Calculated properties

formula, symmetry, case, method, remark, result, observed
monoclinic La6FeCu2, "P21/c, no. 14", -, r2SCAN, -, calculated bandgap 0.00 eV, -
monoclinic CeSeSI2, "C2/m, no. 12", -, r2SCAN+rVV10, -, zz component of the Se electric-field-gradient tensor in its principal axis system 49.1 ×10²¹ V/m²; EFG asymmetry parameter η at the Se site 0.07; zz component of the S electric-field-gradient tensor in its principal axis system 19.9 ×10²¹ V/m²; EFG asymmetry parameter η at the S site 0.05; magnitude of e²qQ/h at the S site 33.4 MHz; position of the highest-frequency peak in the sulfur NQR spectrum 16.7 MHz, -
Ag8Mg15HgGa8Te32, I-4, (110) surface, r2SCAN, -, surface energy per unit area 0.32 J/m², -
monoclinic MnSeS, "C2/m, no. 12", -, r2SCAN+rVV10, -, ΔHf -0.73 eV per atom, -
BaSO4, Pnma, -, r2SCAN, -, magnitude of e²qQ/h at the S site 1.40 MHz; position of the highest-frequency peak in the sulfur NQR spectrum 0.766 MHz, "quadrupole coupling 1.76 MHz (for S, for ³³S, by solid-state NMR)"
orthorhombic LaTh2Mn3C6 (100) surface, "Amm2, no. 38", -, r2SCAN, -, surface energy per unit area 1.65 J/m², -
orthorhombic Fr2NaGaCl3F3, "Fmm2, no. 42", -, r2SCAN+D3(BJ)-ATM, -, directionally averaged hole effective mass (harmonic mean) 1.262 m₀; highest Γ-point phonon frequency of the simulation cell 522.8 cm-1, -
monoclinic CuGe2P3, "Cc, no. 9", at 300 K, r2SCAN, -, lattice thermal conductivity 38 W m⁻¹ K⁻¹; lattice contribution to thermal conductivity in the isotopically pure limit 41 W m⁻¹ K⁻¹; polycrystalline lattice thermal conductivity (100 nm grain size) 12 W m⁻¹ K⁻¹; phonon thermal diffusivity 20 mm²/s; isochoric heat capacity per unit volume 1.90 MJ/(m³ K); mode-heat-capacity-weighted average anharmonic linewidth as a percentage of frequency 0.69, CuGe2P3 (phase not stated): thermal conductivity 3.76 W/(m K) (300 K)
triclinic CuSn(BO3)2, "P-1, no. 2", -, r2SCAN, -, spacing between the uppermost valence band and the next one of like spin 0.46 eV, -
tetragonal GeO, "I4/m, no. 87", -, r2SCAN+rVV10, -, convex hull distance ΔE_hull 242 meV/atom; cohesion energy 4.64 eV per atom; mass per unit volume 4.33 g/cm^3, -
LiI, Fm-3m, -, r2SCANh, -, optical permittivity ε_opt 3.74, electronic permittivity 3.8 (tabulated)
Ba5Re3O15F, P63cm, -, r2SCAN, -, zz component of the Re electric-field-gradient tensor in its principal axis system 44.4 ×10²¹ V/m²; EFG asymmetry parameter η at the Re site 0.03; magnitude of e²qQ/h at the Re site 2083 MHz; position of the highest-frequency peak in the rhenium NQR spectrum 625 MHz; zz component of the F electric-field-gradient tensor in its principal axis system -0.90 ×10²¹ V/m²; EFG asymmetry parameter η at the F site 0.00, -
Y4SnN3, P63/mmc, (10-12) surface, r2SCAN, -, E_vac − EF 2.90 eV, -
inverse perovskite Ba3GeO, "Pnma, no. 62", -, r2SCAN+rVV10, -, energy spacing of the two uppermost valence bands 0.00 eV, -
topaz-type Al2GeO4F2, -, "Cr substitutional on Al, in the growth that favours it most", r2SCAN with HSE06 band edges, further charges may be stable, formation energy E_f of the defect with charge +3 for a Fermi level at the top of the valence band -0.72 eV; formation energy E_f of the defect with charge +2 for a Fermi level at the top of the valence band -1.64 eV; formation energy E_f of the defect with charge +1 for a Fermi level at the top of the valence band -1.48 eV; formation energy E_f of the defect with charge -1 for a Fermi level at the top of the valence band 6.52 eV, -
CoPS, Pbca, at 300 K, r2SCAN, -, lattice thermal conductivity along the a axis within a single 100 nm grain 22 W m⁻¹ K⁻¹; lattice contribution to the thermal conductivity along b within one grain of size 100 nm 23 W m⁻¹ K⁻¹; lattice thermal conductivity along the c axis within a single 100 nm grain 18 W m⁻¹ K⁻¹, -
tetragonal LaOBr, "P4/nmm, no. 129", -, an estimate of Ce³⁺'s light (PBEsol ΔSCF and a learned potential's force constants), -, estimated ΔE_Stokes(Ce³⁺) 0.38 eV; estimated FWHM of each of the two Ce³⁺ emission bands at 300 K 243 meV, -
C6H10N8O12Sr, C2/c, -, r2SCAN+rVV10, -, bulk modulus B 30 GPa, -
Hf3TiIr12, P4/mmm, "neutral Ir vacancy (site 4 of 5), 32-atom cell", r2SCAN, -, average DOS within approximately ±0.4 eV of the Fermi level 0.760 states/eV per atom, -
monoclinic Rb2Li2ThO4, "C2/m, no. 12", +0.75% biaxial strain in the (010) plane, rMS-RPBEl, -, calculated smallest valence-to-conduction band gap at the same k-point 3.882 eV, -
orthorhombic Ag2SiTe3, "Cmc21, no. 36", free carriers (electrons), r2SCAN with spin–orbit coupling, "The undoped crystal's own electrons and holes change the coefficient by 10 μV/K or more up to 10¹⁹ per cm³ at 900 K, and the second set's often at heavier doping and lower temperature too. Those values hang on the gap, and on giving electrons and holes the same relaxation time. r2SCAN usually makes a gap too narrow. HSE06 gives these bands a gap of 1.12 eV", Seebeck coefficient S at T = 600 K and doping concentration 1e+18 cm⁻³ -604 μV K⁻¹; Seebeck coefficient S at T = 600 K and doping concentration 1e+19 cm⁻³ -412 μV K⁻¹; Seebeck coefficient S at T = 600 K and doping concentration 1e+20 cm⁻³ -236 μV K⁻¹; Seebeck coefficient S at T = 600 K and doping concentration 1e+21 cm⁻³ -90 μV K⁻¹, -
tetragonal Pd7BiSb2, "I4/mmm, no. 139", -, r2SCAN, -, unscreened Drude plasma frequency ħω_p 4.09 eV; minimum unscreened plasma energy over polarizations 3.31 eV; negative of the ratio of the real to the imaginary part of the permittivity at 633 nm 0.36; solar absorptance at zero transmittance 36 %; fraction of daylight transmitted by a 10-nm-thick film 31 %; spectral width of the indefinite-permittivity range 0.00 eV, -
SrAg5(10-10)/Sr3P4(010), -, -, r2SCAN+rVV10 with HSE06 band edges, this method failed a lab check: a barrier's change between two metals on one substrate, electron barrier height 0.520 eV; hole barrier height 0.981 eV, -
monoclinic Cu3Ti(PO4)4, "Pm, no. 6", -, r2SCAN, -, average electron effective mass 1.20 m₀, -
trigonal CaSnWO6, "P-31c, no. 163", -, r2SCAN shifted to the HSE06 gap, -, n⊥c (λ = 589 nm) 2.14; refractive index nc at 589 nm 2.00, -
Cd2SnSiAs4, I-42m, -, r2SCAN+rVV10, -, interband part of Im ε(ω) at a photon energy of 3 eV 8.9; interband part of Im ε(ω) at a photon energy of 5 eV 11, -
K3Ho3NpS8, R-3m, -, r2SCAN+rVV10, -, electron DOS mass mde 7.6 m₀; conduction-band effective DOS at 300 K 5.2e+20 cm⁻³; spacing of the two lowest conduction bands in the spin channel of the CBM 0.04 eV; mh* 9.2 m₀; hole density-of-states effective mass 6.7 m₀; hole effective density of states (Nv) at 300 K 4.3e+20 cm⁻³, -
BaPd2Sn, Pnma, -, r2SCAN, -, mass per unit volume 8.00 g/cm^3; E_hull (compound itself excluded from the hull) 27 meV/atom; cohesion energy 4.10 eV per atom; Fermi-level density of states 0.46 per eV per atom, -
CaTi(SO4)3, R3c, holes, r2SCAN with spin–orbit coupling, "The holes are so heavy that they may hop rather than move in bands, which the calculation assumes", Seebeck coefficient S at T = 300 K and doping concentration 1e+18 cm⁻³ 767 μV K⁻¹; Seebeck coefficient S at T = 300 K and doping concentration 1e+19 cm⁻³ 569 μV K⁻¹; Seebeck coefficient S at T = 300 K and doping concentration 1e+20 cm⁻³ 370 μV K⁻¹; Seebeck coefficient S at T = 300 K and doping concentration 1e+21 cm⁻³ 172 μV K⁻¹, -
tetragonal Sr2RhCu3As4, "P-4m2, no. 115", -, r2SCAN, -, arsenic 4p occupation number per atom 4.1; occupied As 4p band center relative to the Fermi level -3.68 eV, -
Ba2SnSb2, Immm, -, r2SCAN+rVV10, -, elastic stiffness constant C44 15.4 GPa; elastic stiffness constant C55 27.7 GPa; elastic stiffness constant C66 32.2 GPa, -
triclinic NaPuH2Br8, "P-1, no. 2", -, r2SCAN+rVV10, -, convex hull distance ΔE_hull 48 meV/atom; cohesion energy 2.78 eV per atom; mass per unit volume 4.28 g/cm^3; formation enthalpy with spin-orbit coupling -1.022 eV per atom, -